Calculated properties

compound & symmetry & case & functional & remark & result & measured \\
\hline
Bi$_{3}$AmCe$_{2}$ & P$\bar{3}$m1 & - & r2SCAN+rVV10 & - & R at λ = 450 nm 35 %; R at λ = 550 nm 38 %; R at λ = 633 nm 38 %; R at λ = 650 nm 38 % & - \\
La8P3NSe4 & R-3m & - & r2SCAN+rVV10 & - & shortest La–N bond length 2.77 Å; shortest La–P bond length 2.93 Å; shortest La–Se bond length 3.05 Å & - \\
RhSr$_{2}$N$_{2}$ & I4/mmm & - & DFT-r2SCAN & - & Sr 4d contribution to N(E$_{F}$) in states per eV per Sr atom 0.21; Rh 4d contribution to N(E$_{F}$) in states per eV per Rh atom 1.22; N 2p contribution to N(E$_{F}$) in states per eV per N atom 0.66 & - \\
DyRh$_{3}$B$_{2}$ & P6/mmm & (10$\bar{1}$0)-oriented surface, top layer DyRh, then B & DFT-r2SCAN & - & work function Φ 4.3 eV & - \\
Nb$_{4}$Ag$_{2}$O$_{11}$ & R$\bar{3}$c & - & DFT-r2SCAN & - & energy above the convex hull 8 meV per atom; cohesive energy (E$_{coh}$) 6.10 eV per atom; density 6.15 g/cm^3 & - \\
RbCl$_{3}$ & R$\bar{3}$m & - & DD-r2SCANH & - & theoretical direct band gap 6.473 eV & - \\
lanthanum cobalt oxide (LaCoO$_{3}$) & P$\bar{1}$ & - & r2SCAN+U & - & E$_{form}$ -2.5 eV per atom & LaCoO3 (R-3c): formation enthalpy = -1232 kJ/mol (powder, 298.15 K, acid solution calorimetry) \\
R$\bar{3}$m LiPb(01$\bar{1}$2)/P$\bar{3}$m1 Cs$_{2}$PtC$_{2}$(11$\bar{2}$0) Schottky contact & - & - & r2SCAN+rVV10 with HSE06 band edges & this method failed a lab check: a barrier's change between two metals on one substrate & electron barrier height 0.728 eV; hole barrier height 0.787 eV & - \\
AuBaP & P6$_{3}$/mmc & $\mathrm{Sn_{P}}$, 5.56% Sn doping & DFT-r2SCAN & - & unit cell dimension a 4.441 Å; lattice parameter c 9.175 Å; average bond length at the dopant site (3 nearest neighbors) 2.711 Å; relative change in mean atomic volume 1.294 % & - \\
MgSb$_{2}$Te$_{4}$ & C2/m & - & r2SCAN+rVV10 & - & electron effective mass 0.17 m_e & - \\
Ba2NiO4 & I4/mmm & (101) surface, ending in half a plane of Ba over O & DFT-r2SCAN & - & work function Φ 2.7 eV & - \\
Mn$_{3}$O$_{6}$H$_{2}$ & C2/m & - & DFT-HSE06 & - & largest magnitude of the magnetisation integrated over one Mn-centred atomic sphere 3.30 μB & - \\
Be$_{3}$Ru$_{2}$ & P4/mbm & - & DFT-r2SCAN & - & Ru 4d contribution to N(E$_{F}$) in states per eV per Ru atom 0.13 & - \\
6R-tantalum(IV) sulfide & R3m & - & rev-vdW-DF2 & - & density of states within about 0.4 eV of the Fermi energy 0.514 states/eV per atom & - \\
C$_{6}$H$_{8}$MnN$_{8}$O$_{4}$ & Pnnm & - & r2SCAN+rVV10 & - & maximum spin moment within an atomic sphere 4.21 μB; energy of the most stable non-altermagnetic spin configuration with respect to the most stable altermagnetic one -6.2 meV per magnetic atom & - \\
RuSr$_{2}$SbO$_{6}$ & P2$_{1}$/c & - & DFT-r2SCAN & - & energy above the convex hull 73 meV per atom; cohesive energy (E$_{coh}$) 5.09 eV per atom; density 6.46 g/cm^3; energy of formation including the spin-orbit interaction -2.135 eV per atom & - \\